First-principles data

r2SCAN+rVV10 predicts that trigonal W₂CrS₄Se₂ (P3m1) has a V/N of 19 Å^3/atom.
DFT (PBEsol) predicts that cubic KPo₄Te₃ (Pm3̄m) has a V/N of 34 Å^3/atom.
rev-vdW-DF2 gives orthorhombic GePtS₂Se₂ (Imm2) a V/N of 22 Å^3/atom.
DFT (PBEsol) gives tetragonal MgTiN₂ (I4̄2d) a V/N of 12 Å^3/atom.
Experiment gives Ca2PdGe3 (P6/mmm) a volume of 21.82 Å³/atom (diffraction). r2SCAN meta-GGA gives hexagonal Ca₂PdGe₃ (P6/mmm) a V/N of 22 Å^3/atom.
r2SCAN meta-GGA gives Ni6RhPt5 (Immm) a V/N of 13 Å^3/atom.
Experimentally, ZrNBr (Pmmn) has a volume of 21.37 Å³/atom (diffraction). DFT-LDA gives beta-zirconium nitride bromide a V/N of 18 Å^3/atom.
DFT (PBEsol) gives cubic titanium trialuminide ((001)-plane biaxial strain: -0.75%) a V/N of 15 Å^3/atom.
r2SCAN+U gives monoclinic Tl₃CaCu₂F₉ (C2) a V/N of 15 Å^3/atom.
r2SCAN+rVV10 gives trigonal Pd₂SnS₆ (P3̄m1) a V/N of 20 Å^3/atom.
r2SCAN+rVV10 predicts that TiAuP (P21/m) (no spin) has a V/N of 16 Å^3/atom.
When UMoO5 (Pcca) is measured, the volume is 13.80 Å³/atom (293 K, diffraction). r2SCAN+U predicts that UMoO5 (Pcca) has a V/N of 14 Å^3/atom.